monoclinic Ba6IrGa (Pm) by DFT (r2SCAN) => cell volume per atom 49 Å³/atom
cubic TaCr (Pm-3m) by PET-OMAD-S (machine-learned potential) => cell volume per atom 14 Å³/atom
Y3Zn3Ge2 (Cmcm) by DFT (r2SCAN) => cell volume per atom 21 Å³/atom
hexagonal BaHSCl (P6_3mc) by PET-OMat-S (machine-learned potential) => cell volume per atom 28 Å³/atom
tetragonal Fe2Pd9Bi (I4/mmm) by SevenNet-0 (machine-learned potential) (remark: not the ground state) => cell volume per atom 16 Å³/atom
trigonal Tm15H4O15F11 (P3m1) by DFT (r2SCAN) => cell volume per atom 12 Å³/atom
orthorhombic Pb2ZnS2Se (Cmc2_1) by DFT (r2SCAN) => cell volume per atom 29 Å³/atom
tetragonal IrAl8 (I4/mmm), at 5 gigapascals by mBEEF => cell volume per atom 14 Å³/atom
trigonal Mg3Cd2HgSe6 (P3m1) by DFT-PBEsol => cell volume per atom 27 Å³/atom
Ta3Pd2 (I4/mmm) by r²SCAN+SOC => cell volume per atom 17 Å³/atom
tetragonal Nb2MoCu (P4/mmm) by AM05 => cell volume per atom 16 Å³/atom
NaTlFe2Te4 (C2) by DFT-PBEsol => cell volume per atom 28 Å³/atom
AlSb (F-43m) by PET-MAD (a learned potential that was trained on r²SCAN), at its own relaxed structure and not DFT's => cell volume per atom 30 Å³/atom [experiment: volume = 28.86 Å³/atom (diffraction)]
trigonal W2Pt3 (P3m1), at 12 gigapascals by DFT (r2SCAN) => cell volume per atom 15 Å³/atom
tetragonal MgPd5Cd2 (I4/mmm) by DFT-PBEsol => cell volume per atom 16 Å³/atom
tetragonal Ti2NbCN2 (I4/mmm) by DFT (r2SCAN) => cell volume per atom 10 Å³/atom
tetragonal SrTiPt2Ga (I-4m2) by vdW-DF3-opt1 => cell volume per atom 20 Å³/atom
orthorhombic GeSi2O2 (P222_1) by DFT (r2SCAN) => cell volume per atom 17 Å³/atom
tetragonal TiNbB4 (I-4m2) by DFT (r2SCAN) => cell volume per atom 9 Å³/atom
Ti2AgNiAl2 (P-6m2) by OFR2 => cell volume per atom 15 Å³/atom
trigonal KCdScCl6 (P-31c) by r²SCAN+rVV10 => cell volume per atom 28 Å³/atom
tetragonal CrSnF4 (I4_1md) by r²SCAN+U => cell volume per atom 16 Å³/atom
tetragonal ordered AgCl0.75Br0.25 (I-42m) by r²SCAN+D3(BJ) => cell volume per atom 27 Å³/atom
monoclinic NbSn2Se5S (Cm) by HSE06+D3(BJ) => cell volume per atom 24 Å³/atom